r²SCAN+D3(BJ) run on corundum-type In2O3 (R-3c, no. 167), +3% [1-100]/[0001] shear strain finished: static dielectric constant = 12
HSE06 run on Ga2TiI6 (P2_1/c, no. 14) finished: calculated smallest direct band-gap energy Eg,dir = 1.08 eV
PBE run on Li3TaSe4 (P-43m, no. 215) finished: magnetic moment = 0.0 μB/atom
PBEsol+DMFT at 600 K with no U on the anions, paramagnetic run on Li2MnO2 (Immm, no. 71), double counting: following, kelvin: 600 finished: PM-state E_gap (DMFT) = 0.0 eV, largest PM-state long-lived site magnetic moment along one axis calculated with DMFT = 3.5 μ_B, largest instantaneous local magnetic moment along one axis from DMFT = 3.61 μ_B
r²SCAN run on TaNb2Os4Ir (Pmmm, no. 47) finished: magnetic moment = 0.0 μB/atom
PBEsol run on chalcopyrite CuTlTe2 finished: lowest q = 0 optical phonon frequency ν_opt (minus sign if imaginary) = 36.63 cm^-1
r²SCAN+rVV10 run on Cs2EuCdSb2 (Pmc2_1, no. 26) (remark: the magnetic order is undecided) finished: magnetic moment = 1.2 μB/atom
PBEsol run on ScInN2 (P3m1, no. 156) finished: lowest q = 0 optical phonon frequency ν_opt (minus sign if imaginary) = 121.9 cm^-1, one-third of the trace of the high-frequency dielectric tensor = 6.910, isotropically averaged refractive index n(λ → ∞) = 2.629
r²SCAN+rVV10 run on RbTi2OTe2 (P4/mmm, no. 123) finished: volume per atom = 24 Å^3/atom
r²SCAN+rVV10 run on Sr4SiI2Br2 (C2/m) finished: calculated E_gap = 0.4 eV
r²SCAN+U+rVV10 run on Mn2F5 (Pc, no. 7) finished: volume per atom = 12 Å^3/atom
PBEsol run on Al2AsSb (P-4m2, no. 115), [001] axis strained uniaxially by +2.4% finished: average strain perpendicular to the loading direction = -0.775 %
PBEsol run on Ti2Li (I4/mmm, no. 139) finished: density = 3.200 g/cm³, mean nearest-neighbour distance = 2.731 Å, lattice parameter along the a axis = 2.755 Å, cell parameter along the c axis = 14.04 Å, avg. NN distance at the Li site (8 neighbors) = 2.986 Å
the learned potential PET-OMATPES, at its own relaxed structure and not DFT's run on GdOsH8 (I4mm) finished: equilibrium volume predicted by a machine-learned interatomic potential = 8.19 Å^3/atom, ML-potential energy of formation for structures optimised with the same potential = -0.276 eV per atom, MLIP energy above competing phases (MLIP-relaxed structures) = 57 meV atom⁻¹
r²SCAN, at 300 K with vibrations run on AlB2-type ZrB2 finished: mean atomic volume at T = 300 K (r²SCAN, lattice vibrations included) = 10.39 Å^3/atom; vs measured: volume = 10.18 Å³/atom (diffraction)
LDA (VWN) run on InGa2P3 (I-4m2, no. 119) finished: calculated E_gap = 1.0 eV
the Bethe-Salpeter equation (on r²SCAN's bands) run on Tl2HfCl6 (Fm-3m) finished: lowest singlet exciton binding energy from the Bethe–Salpeter equation = 1.233 eV, energy offset ΔE of the lowest optically bright exciton from the lowest singlet state = 307 meV, total oscillator strength of the lowest bright exciton = 2.56 per nm³, polarization-maximized oscillator strength of the lowest bright excitonic transition = 2.6 per nm³, singlet–triplet energy gap ΔEST = 190.3 meV
r²SCAN+U run on K3Ni2F8 (Pmma, no. 51) finished: magnetic moment = 0.0 μB/atom
r²SCAN run on Mg2GeS4 (Pnma, no. 62) finished: formation energy from the elements = -1.2 eV per atom
r²SCAN+rVV10 run on Nb2I7Br (Pc, no. 7), spin-restricted finished: volume per atom = 35 Å^3/atom
r²SCAN run on Gd3SbO3 (C2/m, no. 12) finished: max. atomic moment = 6.85 μ_B
r²SCAN run on Na3BaYO4 (Cm, no. 8) finished: formation energy from the elements = -2.4 eV per atom
BEEF-vdW run on Cs2Ta3TcO12 (R3m, no. 160) finished: magnetic moment = 0.0 μB/atom
PBEsol run on Co3NiBeB3 (P2_1/m, no. 11) finished: magnetic moment = 0.0 μB/atom